## X2-Lu2SiO5 (C2/c)
DFT-HSE06 results
theoretical minimum direct band gap: 6.21 eV
measured: optical gap = 6.6 eV (8 K)

## ZnAlON (Pca21)
DFT-r2SCAN results
density-of-states mass of conduction electrons: 0.31 m0
conduction band effective density of states Nc at room temperature: 4.3e+18 cm^-3
gap to the next-higher conduction band: 3.60 eV
effective mass of a hole (m*h): 1.4 m0
density of states effective mass of holes: 2.5 m0
effective density of states in the valence band at room temperature: 9.8e+19 cm^-3

## barium tin sulfide (Ba4SnS5) (I4)
r2SCAN and r2SCAN+rVV10 results
remark: has imaginary modes
high-frequency dielectric constant ε∞: 5.29
refractive index: 2.30
birefringence: 0.051
below-gap reflectance: 0.155
electronic polarizability αe: 44.0 Å³ per formula unit
highest polar LO phonon frequency: 285 1/cm

## non-crystalline Zn0.3Ga0.29In0.22Zr0.19O1.445
r2SCAN+rVV10 results
remark: a learned potential made the glass; this method failed its lab check; its conductivities tend to be low
Allen–Feldman (AF) thermal conductivity at room temperature: 0.838 W/mK
coefficient of thermal diffusivity at room temperature: 0.331 mm²/s